DFT results

Calculations on hexagonal close-packed zinc (at 15 GPa) with PBEsol yield a DOS near E_F (about ±0.2 eV) of 0.164 states/eV per atom, a mean Fermi speed of 14.88 10⁵ m/s, a free-carrier plasma energy averaged over all directions of 9.524 eV, an in-plane Drude plasma frequency of 8.313 eV, a c-axis unscreened plasma energy of 11.57 eV and a product of resistivity and electron mean free path, averaged over directions of 8.834 10⁻¹⁶ Ω m². As measured, Zn (P63/mmc) at ambient pressure has a plasma energy of 10 eV and a plasma energy of 10.01 eV. With PBEsol, we obtain for Pt2Si [I4/mmm] (at 8 GPa) a DOS near E_F (about ±0.2 eV) of 0.248 states/eV per atom, a mean Fermi speed of 10.38 10⁵ m/s, a free-carrier plasma energy averaged over all directions of 7.308 eV, an in-plane Drude plasma frequency of 6.125 eV, a c-axis unscreened plasma energy of 9.231 eV and a product of resistivity and electron mean free path, averaged over directions of 10.64 10⁻¹⁶ Ω m². Calculations on hexagonal vanadium diboride with r2SCAN yield a DOS near E_F (about ±0.2 eV) of 0.372 states/eV per atom, a mean Fermi speed of 5.199 10⁵ m/s, a free-carrier plasma energy averaged over all directions of 6.224 eV, an in-plane Drude plasma frequency of 5.869 eV, a c-axis unscreened plasma energy of 6.879 eV and a product of resistivity and electron mean free path, averaged over directions of 7.204 10⁻¹⁶ Ω m². With PBE+D3, we obtain for AgIn [P-6m2] a DOS near E_F (about ±0.2 eV) of 0.273 states/eV per atom and a mean Fermi speed of 11.83 10⁵ m/s. Calculations on Ta3Ag [Pm-3m] with r2SCAN yield a DOS near E_F (about ±0.2 eV) of 1.117 states/eV per atom, a mean Fermi speed of 3.741 10⁵ m/s, a free-carrier plasma energy averaged over all directions of 5.633 eV and a product of resistivity and electron mean free path, averaged over directions of 7.120 10⁻¹⁶ Ω m². With PBE, we obtain for CaGa [Cmcm] a DOS near E_F (about ±0.2 eV) of 0.524 states/eV per atom and a mean Fermi speed of 5.176 10⁵ m/s. With r2SCAN, we obtain for TiPtNiAl3 [Amm2] a DOS near E_F (about ±0.2 eV) of 0.474 states/eV per atom. With LDA, we obtain for CsCl-type LiHg [Pm-3m] a DOS near E_F (about ±0.2 eV) of 0.283 states/eV per atom and a mean Fermi speed of 12.57 10⁵ m/s. With optB88-vdW, we obtain for Ti2VCN2 [P3m1] a DOS near E_F (about ±0.2 eV) of 0.476 states/eV per atom. Calculations on WC-type tantalum mononitride (+4.5% uniaxial strain along [0001], other dimensions held) with PBEsol yield a DOS near E_F (about ±0.2 eV) of 0.034 states/eV per atom, an energy difference ΔE with respect to the unstrained lattice of 52.63 meV/atom and an applied uniaxial stress (σ > 0 for tension) of 33.69 GPa. With PBEsol, we obtain for RhPt [P4/mmm] a DOS near E_F (about ±0.2 eV) of 1.719 states/eV per atom. With PBE, we obtain for Ti2Ag [I4/mmm] (on the lattice of Zr2Ag) (remark: doubtful) a DOS near E_F (about ±0.2 eV) of 0.737 states/eV per atom. Calculations on fluorite-type PtSn2 [Fm-3m] (-3% uniaxial strain along [111]) with PBEsol yield a DOS near E_F (about ±0.2 eV) of 0.358 states/eV per atom, a mean Fermi speed of 8.414 10⁵ m/s, a free-carrier plasma energy averaged over all directions of 5.896 eV, an in-plane Drude plasma frequency of 5.971 eV, a c-axis unscreened plasma energy of 5.744 eV and a product of resistivity and electron mean free path, averaged over directions of 13.62 10⁻¹⁶ Ω m². Calculations on ScC2 [P6/mmm] (on the lattice of ScB2) with WC yield a DOS near E_F (about ±0.2 eV) of 0.515 states/eV per atom and a mean Fermi speed of 5.752 10⁵ m/s. Calculations on Ni3Si [Pm-3m] (at 6 GPa) with PBEsol (remark: doubtful) yield a DOS near E_F (about ±0.2 eV) of 0.445 states/eV per atom. Calculations on B2 rhodium aluminide [Pm-3m] with PBEsol yield a DOS near E_F (about ±0.2 eV) of 0.279 states/eV per atom, a mean Fermi speed of 5.042 10⁵ m/s, a G_VRH of 100.4 GPa, a Young's modulus E in the Hill approximation of 260.4 GPa, an elastic stiffness constant C11 of 315.6 GPa and an elastic stiffness constant C12 of 162.4 GPa. Calculations on NaAlSi [P4/nmm] (+2% biaxial strain in the (001) plane) with PBE+D3(BJ) yield a DOS near E_F (about ±0.2 eV) of 0.137 states/eV per atom, an energy difference ΔE with respect to the unstrained lattice of 5.368 meV/atom and a mean biaxial stress (tension positive) of 2.112 GPa. Calculations on CoAg2Sn2 [P-6m2] with PBE yield a DOS near E_F (about ±0.2 eV) of 0.411 states/eV per atom. With PBEsol, we obtain for hcp hafnium [P6_3/mmc] (-2% biaxial strain in the (0001) plane) a DOS near E_F (about ±0.2 eV) of 0.827 states/eV per atom, a mean Fermi speed of 3.751 10⁵ m/s, a free-carrier plasma energy averaged over all directions of 4.162 eV, an in-plane Drude plasma frequency of 3.987 eV, a c-axis unscreened plasma energy of 4.492 eV and a product of resistivity and electron mean free path, averaged over directions of 13.79 10⁻¹⁶ Ω m². Calculations on ZrNbC [R3m] with r2SCAN yield a DOS near E_F (about ±0.2 eV) of 0.633 states/eV per atom, a mean Fermi speed of 4.067 10⁵ m/s, a free-carrier plasma energy averaged over all directions of 4.549 eV, an in-plane Drude plasma frequency of 4.307 eV, a c-axis unscreened plasma energy of 4.997 eV and a product of resistivity and electron mean free path, averaged over directions of 11.02 10⁻¹⁶ Ω m². With r2SCAN, we obtain for B2 cobalt aluminide [Pm-3m] (-1% uniaxial strain along [001]) a DOS near E_F (about ±0.2 eV) of 0.346 states/eV per atom, a free-carrier plasma energy averaged over all directions of 3.823 eV, an in-plane Drude plasma frequency of 3.841 eV, a c-axis unscreened plasma energy of 3.788 eV, a product of resistivity and electron mean free path, averaged over directions of 19.48 10⁻¹⁶ Ω m² and a basal-plane ρλ of 18.93 10⁻¹⁶ Ω m². With PW91, we obtain for RhPtCuAl3 [P4mm] a DOS near E_F (about ±0.2 eV) of 0.350 states/eV per atom. Calculations on NiAs-type SnCu [P6_3/mmc] (+2% uniaxial strain along [0001]) with PBE yield a DOS near E_F (about ±0.2 eV) of 0.333 states/eV per atom and a mean Fermi speed of 11.46 10⁵ m/s. Calculations on Mn2PCl [P3m1] with PBE (remark: not the ground state) yield a DOS near E_F (about ±0.2 eV) of 0.689 states/eV per atom, a mean Fermi speed of 1.501 10⁵ m/s, a spin polarization ratio near the Fermi energy of -71.69 % and a maximum site-projected spin moment of 3.593 μ_B. Calculations on CaAl2Ge2 [P-3m1] with PBEsol yield a DOS near E_F (about ±0.2 eV) of 0.121 states/eV per atom, a free-carrier plasma energy averaged over all directions of 2.038 eV, an in-plane Drude plasma frequency of 2.242 eV, a c-axis unscreened plasma energy of 1.550 eV, a product of resistivity and electron mean free path, averaged over directions of 63.20 10⁻¹⁶ Ω m² and a basal-plane ρλ of 54.50 10⁻¹⁶ Ω m². Calculations on HfNbCN [P3m1] with PW91 yield a DOS near E_F (about ±0.2 eV) of 0.177 states/eV per atom and a mean Fermi speed of 4.651 10⁵ m/s. With r2SCAN, we obtain for CuRu3 [P4/mmm] a DOS near E_F (about ±0.2 eV) of 1.201 states/eV per atom and a mean Fermi speed of 4.075 10⁵ m/s. Calculations on AgAu [P3m1] with PBE yield a DOS near E_F (about ±0.2 eV) of 0.273 states/eV per atom. Calculations on a sheet of niobium diselenide [P6_3/mmc] (2 layers) with LDA yield a DOS near E_F (about ±0.2 eV) of 0.907 states/eV per atom. Calculations on Mo [Im-3m] (-0.8% biaxial strain in the (001) plane) with r2SCAN yield a DOS near E_F (about ±0.2 eV) of 0.565 states/eV per atom, a mean Fermi speed of 8.356 10⁵ m/s, a free-carrier plasma energy averaged over all directions of 8.764 eV, an in-plane Drude plasma frequency of 8.789 eV, a c-axis unscreened plasma energy of 8.712 eV and a product of resistivity and electron mean free path, averaged over directions of 6.152 10⁻¹⁶ Ω m². In experiments on Mo (Im-3m), the product of resistivity and mean free path is 6.2 10⁻¹⁶ Ω m² (film, 295 K, by Fuchs' model, Fuchs-Sondheimer fit of resistivity against thickness). In experiments on unstrained Mo (Im-3m), the plasma energy is 7.5 eV, the plasma energy is 7.46 eV (Drude fit by eye to infrared optical constants) and the plasma energy is 7.2 eV (295 K, Drude fit). Calculations on rock-salt hafnium mononitride (+1.6% uniaxial strain along [110], other dimensions held) with PBEsol yield a DOS near E_F (about ±0.2 eV) of 0.306 states/eV per atom, a mean Fermi speed of 10.79 10⁵ m/s, a free-carrier plasma energy averaged over all directions of 9.204 eV, a product of resistivity and electron mean free path, averaged over directions of 6.502 10⁻¹⁶ Ω m², an energy difference ΔE with respect to the unstrained lattice of 4.378 meV/atom and an applied uniaxial stress (σ > 0 for tension) of 7.510 GPa. In experiments on HfN (Fm-3m), the plasma energy is 7.3 eV (film, 295 K, Drude-Lorentz fit to published optical spectra). Calculations on CaP6 [Pm-3m] with LDA yield a DOS near E_F (about ±0.2 eV) of 0.510 states/eV per atom.